Computed values

## La2Pt2Al in No. 15
r2SCAN results
calculated band gap: 0.0 eV

## Cu3Co9O16 in Cm
r2SCAN+U results
calculated band gap: 1.0 eV

## VPd9Ag2 in No. 123
r2SCAN results
calculated band gap: 0.0 eV

## LaCoCuGe2 in No. 119
r2SCAN results
calculated band gap: 0.0 eV

## CdSnAs2 in Ama2, -0.75% biaxial strain in the (001) plane
PBEsol results
calculated band gap: 0.0 eV
observed: unstrained CdSnAs2 (I-42d): band gap = 0.26 eV

## ZnP2 in Pna21
DSH results
calculated band gap: 2.2 eV
observed: ZnP2 (P41212): band gap = 2.18 eV (single crystal, 293 K)

## Li2AcV2O6 in No. 123
r2SCAN results
calculated band gap: 0.0 eV

## GeBi2Se4 in R3m, sheet, 1 layer
LDA results
calculated band gap: 0.0 eV

## Be2SeS in No. 112
r2SCAN results
calculated band gap: 3.1 eV

## Sr2LaBiO6 in No. 148
HSE06 results
calculated band gap: 3.8 eV

## NaIF4 in No. 140
HSE06 results
calculated band gap: 4.3 eV

## CsRb(NO3)2 in No. 15
HSE06 results
calculated band gap: 5.2 eV